HSE06 gives rhombohedral RbCrSe2 (rubidium chromium selenide) [R-3m, no. 166] a largest spin moment on one atom of 3.179 μB.

r2SCAN gives rhombohedral Ba2LaRuO6 (barium lanthanum ruthenium oxide) [R-3, no. 148] (under uniaxial strain of +1% in the [11-20] direction) (remark: not the ground state) a largest spin moment on one atom of 1.819 μB, an energy relative to the unstrained cell of 0.417 meV/atom and a uniaxial stress, positive in tension of 1.052 GPa. In the lab, unstrained Ba2LaRuO6 (P-1) shows an ordered moment of 1.96 μB (powder, for Ru, neutron diffraction).